PbInBr3 (R3c) by r2SCAN meta-GGA => average electron effective mass 0.93 mₑ
GaAuZr (P-6m2) by GGA-PBE => shear modulus μ 61 GPa, Young modulus 157 GPa
Mo2O6·H2O (Cmc21) by r²SCAN+rVV10 (remark: without LO-TO splitting) => highest Γ-point phonon frequency 3506 1/cm
SnPtSc (P-62c) by GGA-PBE => crystal density 10.02 g/cm3, decomposition energy (negative if stable) -95 meV per atom, atomization energy per atom 5.27 eV atom⁻¹, DOS at E_F 0.45 per eV per atom
GaAlIn₂N₄ (P3m1), [11-20] axis strained by +1.6%, remaining dimensions unchanged by PBE0@PBE => calculated direct band gap 2.281 eV
Pb₃IF₅ (Amm2) by optB86b-vdW => volume per atom 20 A^3/atom
CoW2 (Fm-3m) by PET-OMat-S (machine-learned potential) => lowest ω_opt(Γ) (< 0 if imaginary) 134.1 1/cm
PaNaKr₂Cl₆ (P312) by DD-r²SCANH with spin-orbit coupling => DD-r2SCANH minimum direct gap minus fundamental gap 0.00 eV
Al3P2Sb (I-4m2), +1.6% biaxial strain in the (001) plane, other dimensions held by PBE+D3 (remark: doubtful) => average electron effective mass 0.25 mₑ
RuO2 (P42/mnm) by GGA-PBEsol => density of electronic states g(E) within roughly 0.2 eV on either side of the Fermi level 0.564 states/eV per atom
AlBaSiH (P3m1), uniaxial strain ∥ [0001]: -1.6% by GW (G0W0@PBE) => calculated band gap 1.0 eV
In₂SrNa₂O₅ (Cm) by HSE06 hybrid DFT => volume per atom 13 A^3/atom
uranyl selenate (UO₂(SeO₄)) (P2₁/c), (001) facet by r²SCAN+rVV10 => surface ionization potential (semilocal DFT) 8.75 eV, E_vac − E_CBM (semilocal DFT) 6.03 eV
MgAgAs-type SnAuSc by WC (remark: doubtful: the gap is so narrow that the bands may be crossed or inverted) => calculated band gap 0.1 eV
SnPH₂I (Immm) by optB86b-vdW => formation energy -0.1 eV atom⁻¹
V2O5 (C2/m) by r²SCAN+rVV10 => crystal density 3.33 g/cm3, decomposition energy (negative if stable) 47 meV per atom, atomization energy per atom 5.90 eV atom⁻¹ [measured: V2O5 (orthorhombic, Pmmn): cohesive energy 3802 kJ/mol (atomization energy at 0 K); V2O5 (rhombic, Pmmn): density 3.357 g/cm³ (291 K)]
Ba2SbCl (R-3m) by r²SCAN+rVV10 => calculated E_P at the smallest direct gap 0.68 eV
CaHfSiO5 (C2/c) by r2SCAN meta-GGA => crystal density 5.35 g/cm3, decomposition energy (negative if stable) 7 meV per atom, atomization energy per atom 6.88 eV atom⁻¹
MoNaO₃F (C2/m) by HSE06 hybrid DFT => calculated direct band gap 4.94 eV, crystal density 3.40 g/cm3, decomposition energy (negative if stable) 6 meV per atom
barium cuprate (BaCuO₂) (P4/mmm) by r2SCAN meta-GGA => formation energy -1.8 eV atom⁻¹
CeCl₂F₆ (Cm) by r²SCAN+rVV10 => calculated band gap 1.0 eV
wakefieldite (yttrium orthovanadate) by PET-OMAD-S (machine-learned potential) => C44 43.21 GPa, Poisson's ratio from the Hill-averaged bulk and shear moduli 0.335, aggregate compressional wave velocity V_P 6.814 km s⁻¹, polycrystalline shear wave velocity 3.396 km s⁻¹, Debye temperature from elastic constants 480.9 K [measured: C44 48.3 GPa; YVO4 (I41/amd): Poisson's ratio 0.33 (single crystal, Nd-doped)]
black arsenic, freestanding sheet, 5 monolayers by r²SCAN+D3(BJ) => cleavage energy 0.5 J m⁻²
NaAcTc2O6 (Pmn21) by r²SCAN+rVV10 => calculated direct band gap 1.41 eV
Ga₃Mg₅ (I4/mcm) by r2SCAN meta-GGA => crystal density 3.47 g/cm3, atomization energy per atom 2.25 eV atom⁻¹, DOS at E_F 0.384 per eV per atom
Ir₂LiGe (Fm-3m) by r2SCAN meta-GGA => magnetization M 0.0 μB per atom
fcc strontium by GGA-PBE => volume per atom 55 A^3/atom [measured: volume 56.32 Å³/atom (diffraction)]
Ti₂ZrSb (P4₂/mmc) by r2SCAN meta-GGA => crystal density 6.61 g/cm3, atomization energy per atom 4.81 eV atom⁻¹, DOS at E_F 1.11 per eV per atom
δ-CuTi (P4/mmm) by MACE-MPA-0 (machine-learned potential) => compression modulus 114 GPa
La₃ONSe₂ (C2/m) by r²SCANh => calculated band gap 2.8 eV
ordered Sc₀.₅In₀.₅N (R-3m) by GGA-PBEsol => compression modulus 196 GPa
Fe₂SrO₄ (P2₁/c) by r²SCAN+U => crystal density 4.33 g/cm3, decomposition energy (negative if stable) 2 meV per atom